{"compound": "monoclinic La2NiMnO6", "space_group": "P21/c, No. 14", "system": "transition: Curie", "experiment": "LaMn0.5Ni0.5O3 (alloy, orthorhombic, Pnma): Curie-Weiss temperature 300 K", "method": "r2SCAN+U fit to orders", "θ_CW (fit to energies of magnetic configurations) [K]": 334, "spin-wave bandwidth (total-energy mapping method) [meV]": 173}
{"compound": "orthorhombic Li2CoO3", "space_group": "Cmc21, No. 36", "method": "r2SCAN+U", "volume per atom [Å³/atom]": 10.6}
{"compound": "delafossite AgInO2", "experiment": "band gap 2.0 eV", "method": "LDA", "calculated E_g [eV]": 0.27}
{"compound": "trigonal HfZr3Mn8", "space_group": "P3m1, No. 156", "method": "AM05", "net magnetization [μB/atom]": 0.31}
{"compound": "monoclinic Sr2P2S6", "space_group": "P21/c, No. 14", "method": "HSE06", "calculated minimum direct band gap [eV]": 4.27}
{"compound": "orthorhombic LaCoO3", "space_group": "Pnma, No. 62", "experiment": "LaCoO3 (R-3c): density 7280 kg/m³ (298 K, from lattice constants)", "method": "r2SCAN+U", "D_calc [g/cm^3]": 7.09}
{"compound": "L10 VPt", "experiment": "volume 14.08 Å³/atom (diffraction)", "method": "r2SCAN+rVV10", "volume per atom [Å³/atom]": 14.0}
{"compound": "MoSTe", "system": "sheet, two layers, turned 180°, S over Te", "method": "HSEsol", "calculated E_g (direct) [eV]": 0.808}
{"compound": "RbBSe3", "space_group": "P21/c", "method": "r2SCAN+rVV10", "shear modulus μ [GPa]": 11, "Young's modulus E [GPa]": 27}
{"compound": "trigonal NbWCN", "space_group": "P3m1, No. 156", "method": "PBEsol", "volume per atom [Å³/atom]": 10.5}
{"compound": "tetragonal SrMnGe", "space_group": "P4/nmm, No. 129", "experiment": "ordered moment 3.29 μB (for Mn, at a low temperature, by neutron diffraction)", "method": "r2SCAN", "largest site-resolved magnetic moment [Bohr magnetons]": 4.03, "J_s [T]": 0.00, "energy advantage of parallel spin alignment over the best alternative arrangement [meV per magnetic atom]": -280}
{"compound": "monoclinic MnV2O7", "space_group": "C2, No. 5", "method": "r2SCAN+U", "D_calc [g/cm^3]": 3.59, "energy relative to the most stable decomposition products [meV atom⁻¹]": 30}
{"compound": "Hg2ZnTe2I2", "space_group": "P1", "method": "at 0 K, r2SCAN+rVV10", "maximum r_ij^S [pm/V]": 21.05, "highest clamped EO figure of merit n³r [pm/V]": 368.0, "clamped (n³r/ε)_max with ε along the field [pm/V]": 25.38}
{"compound": "TaTiMoP3", "space_group": "P3m1", "method": "PBEsol", "softest optical mode frequency at q = 0 (negative if unstable) [cm^-1]": 141.0}
{"compound": "hexagonal YGa2", "space_group": "P6/mmm, No. 191", "system": "-0.75% biaxial strain parallel to (11-20)", "experiment": "unstrained YGa2 (P6/mmm): volume 21.05 Å³/atom (diffraction)", "method": "PET-OMAD-S (machine-learned potential)", "volume per atom [Å³/atom]": 20.0}
{"compound": "Fe7Ir", "space_group": "Im-3m", "method": "r2SCAN", "ΔH_f [eV atom⁻¹]": -0.10}
{"compound": "tetragonal TlGaSe2", "space_group": "I4/mcm, No. 140", "method": "PBE", "calculated minimum direct band gap [eV]": 0.57}
{"compound": "cubic Li3NbSe4", "space_group": "P-43m, No. 215", "method": "PBE", "calculated minimum direct band gap [eV]": 2.51}
{"compound": "delafossite AgRhO2", "space_group": "R-3m", "method": "PBE", "volume per atom [Å³/atom]": 13.2}
{"compound": "monoclinic ScAlB2N4", "space_group": "Pm, No. 6", "system": "-3% axial strain along [001] at fixed cross-section", "method": "PBEsol", "calculated E_g (direct) [eV]": 2.197}
{"compound": "cubic CsLiMoO4", "space_group": "F-43m, No. 216", "method": "r2SCAN", "ΔH_f [eV atom⁻¹]": -2.25}
{"compound": "tetragonal CeRuN2", "space_group": "P4/mmm, No. 123", "method": "r2SCAN", "D_calc [g/cm^3]": 8.69, "E_coh per atom [eV atom⁻¹]": 5.88, "density of states at the Fermi level [per eV per atom]": 0.945}
{"compound": "orthorhombic PdPtS2", "space_group": "Pmmm, No. 47", "method": "HSE06", "calculated minimum direct band gap [eV]": 1.20}
{"compound": "LiNiCoF5", "space_group": "C2/c", "method": "r2SCAN+U", "net magnetization [μB/atom]": 0.00}
{"compound": "Ra2TiO4", "space_group": "I4/mmm", "method": "HSE06", "ΔH_f [eV atom⁻¹]": -2.93}
{"compound": "tetragonal WSi2", "space_group": "I4/mmm", "experiment": "formation enthalpy -91.8 kJ/mol", "method": "r2SCAN", "ΔH_f [eV atom⁻¹]": -0.31}
{"compound": "tetragonal CaC2", "space_group": "I4/mmm, No. 139", "system": "pressure: 10 GPa", "method": "PBE", "remark": "doubtful", "hole eff. mass (directional harmonic avg.) [m₀]": 2.087}
{"compound": "Heusler Pd2ZrAl", "space_group": "Fm-3m", "method": "r2SCAN", "volume per atom [Å³/atom]": 16.6}
{"compound": "trigonal KMnCrSe2", "space_group": "P3m1, No. 156", "method": "r2SCAN", "net magnetization [μB/atom]": 0.00}
{"compound": "Pd", "system": "+2.4% [001] uniaxial strain", "method": "LDA", "bulk resistivity × MFP, basal plane [10⁻¹⁶ Ω m²]": 3.982, "(ρλ)_c [10⁻¹⁶ Ω m²]": 3.997, "E_strain [meV atom⁻¹]": 2.685, "σ_uniaxial (tensile > 0) [GPa]": 2.543}
{"compound": "cubic Zr3TiNi4Sn4", "space_group": "P-43m, No. 215", "method": "PBEsol", "D_calc [g/cm^3]": 7.829, "average nearest-neighbor distance [Å]": 2.595, "cell parameter a [Å]": 6.025, "Ti–neighbour distance averaged over the 4 closest atoms [Å]": 2.566, "Zr–neighbour distance averaged over the 4 closest atoms [Å]": 2.623}
{"compound": "orthorhombic Na2W2Mo2O13", "space_group": "Fmm2, No. 42", "method": "r2SCAN", "D_calc [g/cm^3]": 5.62, "energy relative to the most stable decomposition products [meV atom⁻¹]": 59, "E_coh per atom [eV atom⁻¹]": 5.68}